DFT results

| formula | symmetry | case | method | calculated energy band gap [eV] | experiment |
|---|---|---|---|---|---|
| hexagonal BaRu | P6<sub>3</sub>/mmc, hexagonal | - | TM | 0.00 | - |
| cubic Ta | Im-3m, cubic | - | HSE | 0.00 | band gap 0 eV (a metal, no gap) |
| rhombohedral Rb<sub>3</sub>AsF<sub>6</sub> | R3, rhombohedral | - | HSE | 6.46 | - |
| hexagonal RbY<sub>3</sub>S<sub>4</sub> | P6<sub>3</sub>/mmc, hexagonal | - | r²SCAN | 0.00 | - |
| Li3IrH6 | P-31m | start: r²SCAN | GW (G₀W₀@r2SCAN) | 5.94 | - |
| BiGaO3 | Pcca | -2.4% uniaxial strain along [001] | DD-r2SCANH | 3.76 | - |
| hexagonal GdDyH<sub>6</sub> | P-6m2, hexagonal | m/n superlattice, m = 1, n = 1 | OFR2 | 0.00 | - |
| monoclinic Mn<sub>2</sub>PtBr<sub>8</sub> | C2/m, monoclinic | - | HSE | 2.31 | - |